Calculated properties

[r2SCAN+rVV10] HgTe in Pnma: theoretical energy band gap = 0.4 eV [lab value: HgTe (zincblende, F-43m): band gap 0.0 eV (298 K, zero-gap, direct)]
[G0W0 with spin-orbit coupling] KHBr₂ in I4/mcm: theoretical energy band gap = 7.1 eV
[PW91] Sn₂ZnS₃ in P3m1: theoretical energy band gap = 1.0 eV
[DD-RSH-CAM with spin-orbit coupling] NaHTe in R3m: theoretical energy band gap = 3.2 eV
[PBE0@PBE] zinc-blende GaP in F-43m, +2.4% biaxial strain in the (001) plane: theoretical energy band gap = 2.5 eV [lab value: unstrained GaP (cubic, F-43m): band gap 2.26 eV (300 K)]
[HSE06] Na₂SO₄ in I4̄2m: theoretical energy band gap = 6.6 eV
[HSE06] NiAs-type BaO: theoretical energy band gap = 3.8 eV [lab value: BaO (rocksalt, Fm-3m): band gap 4.0 eV]
[r2SCAN] TiGe₂O₆ in C2: theoretical energy band gap = 4.6 eV
[HSE06] Ca₅MgTi₆O₁₈ in Pmc2₁: theoretical energy band gap = 4.0 eV
[GW (G0W0@PBEsol)] zinc-blende InP in F4̄3m: theoretical energy band gap = 1.2 eV [lab value: band gap 1.34 eV (298 K)]
[HSE06] LiAgPdI₆ in R3̄: theoretical energy band gap = 0.9 eV
[HSE06] In4Te3 in Pnnm: theoretical energy band gap = 0.5 eV [lab value: band gap 0.48 eV]
[LAK] ScAuAl in P6₃mc: theoretical energy band gap = 0.0 eV
[r2SCAN] CrCl₂ in Pnnm: theoretical energy band gap = 1.5 eV
[r2SCAN] Ni3ScO3N in Pm-3m: theoretical energy band gap = 1.2 eV
[TASK] RbO₃Br in R3m, (0001) plane strained biaxially by +1%: theoretical energy band gap = 4.9 eV
[revTPSS] Na in Im-3m, at 2 GPa: theoretical energy band gap = 0.0 eV [lab value: Na (bcc, Im-3m) at ambient pressure: band gap 0 eV (a metal, no gap)]
[r2SCAN+rVV10] KN3 in R-3m: theoretical energy band gap = 4.6 eV
[r2SCAN] HfRuGa₃ in Pm3̄m: theoretical energy band gap = 0.0 eV
[r2SCAN+rVV10] ScBr₂F in Immm: theoretical energy band gap = 3.0 eV
[HSE06] Na₂PbO₃ in C2/m: theoretical energy band gap = 2.6 eV
[HSE06] TmBi2O4Br in P4/mmm (remark: 4f levels left out): theoretical energy band gap = 2.3 eV
[HSE06@PBE] frankdicksonite (BaF₂), pressure: 2 GPa: theoretical energy band gap = 9.1 eV [lab value: BaF2 (Fm-3m) at ambient pressure: band gap 10.5 eV]
[GW (G0W0@PBE)] AlBN₂ in P4̄m2, under +3% shear between [001] and [100]: theoretical energy band gap = 4.0 eV